Computed values

According to r2SCAN+U, NiFe2SiO6 (R3) has a calculated bandgap of 2.06 eV.

At the GGA-PBE level, the lead chloride PbCl3 (R-3) shows a calculated bandgap of 1.02 eV.

At the GGA-PBE level, the Y-Rh compound YRh (Cmcm) shows a calculated bandgap of 0.00 eV.

According to GW (G0W0@LDA), Al2PAs (P3m1) (+1.2% shear strain between [1-100] and [0001]) has a calculated bandgap of 2.19 eV.

At the HSE level, the cadmium aluminum bromide CdAlBr4 (P-3) shows a calculated bandgap of 3.40 eV.

According to GGA-PBE, NaSbF6 (Fm-3m) (at 5 GPa) has a calculated bandgap of 5.53 eV.

At the HSEsol level, the sodium titanium selenide Na4TiSe4 (P-421c) shows a calculated bandgap of 2.81 eV.

According to PBE0@PBE, Ruddlesden-Popper Ba2SnO4 (under 1.5 GPa pressure) has a calculated bandgap of 5.23 eV.

At the GGA-PBE level, Sn2Se3 (Pnma) shows a calculated bandgap of 0.33 eV.

According to r2SCAN+rVV10, Ba8SiAs4Te4 (F-43m) has a calculated bandgap of 0.67 eV.

According to HSE, CaBe4CdAs4 (P-3m1) has a calculated bandgap of 0.83 eV.

When SrTe (Fm-3m) is measured, the smallest direct gap is 3.6 eV (optical spectroscopy). At the GW (G0W0@PBE) level, NaCl-type SrTe shows a calculated bandgap of 2.75 eV.